Ba2B10O17 [P-1], electrons by HSE06+SOC → S at carrier concentration 1e+18 cm⁻³ and T = 900 K -678 uV/K, S at carrier concentration 1e+19 cm⁻³ and T = 900 K -480 uV/K, S at carrier concentration 1e+20 cm⁻³ and T = 900 K -288 uV/K, S at carrier concentration 1e+21 cm⁻³ and T = 900 K -126 uV/K
Hf2ON2 [P1] by r2SCAN meta-GGA → effective hole mass 15° away from the [101] direction 0.83 m0, effective hole mass 19° away from the [011] direction 2.4 m0, effective hole mass 12° away from the [110] direction 6.2 m0
Nd3AsTe3 [R3c] by r2SCAN+rVV10 → shear modulus μ 33 GPa, Young's modulus of elasticity 84 GPa
2H-MoTe2, -0.5% uniaxial strain along [0001] by rev-vdW-DF2 → calculated Eg (direct) 1.020 eV; vs measured: MoTe2 (P63/mmc): smallest direct gap 1.06 eV (roughly, as the A exciton's energy, at an unstated temperature, by spectroscopic ellipsometry, on exfoliated multilayer flakes)